Calculated properties

Calculations on C10H12N6O (space group C2/c) with r2SCAN+rVV10 yield an electron mass (along c) of 3.6 m_e.
Calculations on Ga on the Nb site (3-fold site) in hexagonal perovskite Nb4Ba5O15 (1 of 4 replaced) with DFT-LDA yield a net spin moment of the cell of 2 μB and a largest spin moment on one atom of 0.637 μB.
With r2SCAN meta-GGA, we obtain for CaGa2SnO6 (space group R3) a hole mass (in the ab plane) of 5.1 m_e and a hole mass (along c) of 9.7 m_e.
Calculations on Ta2BaAs2O11 (space group R-3m, rhombohedral) ((11-20) in-plane biaxial strain of -2.4%) with r2SCAN meta-GGA yield a calculated band gap of 3.3 eV.
With DFT (PBEsol), we obtain for Sn2GeSi5 (space group P3m1) a volume of 24 Å³ per atom.
With r2SCAN meta-GGA, we obtain for Ta4CaO8 (space group Cm, monoclinic) a calculated band gap of 0.0 eV.
Calculations on Ba on Hf's site in BaHfN2 (space group P4/nmm) with r2SCAN with HSE06 band edges yield an emission width at 300 K (hole capture at charge -2) of 0.40 eV.
Calculations on Te on Zn's site in Zn2MoO4(TeO3) (space group P21) (site 2a at 0.02 0 0.26) with r2SCAN with HSE06 band edges (remark: further charges may be stable) yield a transition level above valence band (+4/+2) of 0.87 eV, a transition level below conduction band (+4/+2) of 3.93 eV, a transition level above valence band (+2/0) of 2.90 eV, a transition level below conduction band (+2/0) of 1.90 eV, a transition level above valence band (0/-1) of 3.77 eV and a transition level below conduction band (0/-1) of 1.02 eV.
As measured, Cr3C2 (Pnma) has a bulk modulus of 292 GPa (powder, synchrotron XRD in a diamond anvil cell to 44.5 GPa). Calculations on chrome carbide (Cr3C2) (space group Pnma, orthorhombic) with vdW-DF3-opt2 yield a bulk modulus of 334 GPa.
Calculations on CoNiCu4Al4 (space group Cm) (at 4.5 GPa) with r2SCAN meta-GGA yield a longest distance from Al to its first shell of neighbours of 2.989 Å and a change in volume of -3.001 %.
With r2SCAN meta-GGA, we obtain for CoTh2B10 (space group Pbam, orthorhombic) a colour CIELAB (L*) of 67, a colour CIELAB (a*) of 1, a colour CIELAB (b*) of -1 and a colour CIELAB (C*) of 1.
With r2SCAN meta-GGA, we obtain for the Au3SrBa4(132) surface (space group Cc, monoclinic) (outermost layer Ba3Sr0.5Au2 (out of Au3SrBa4), subsurface Au3SrBa4) a work function of 2.4 eV.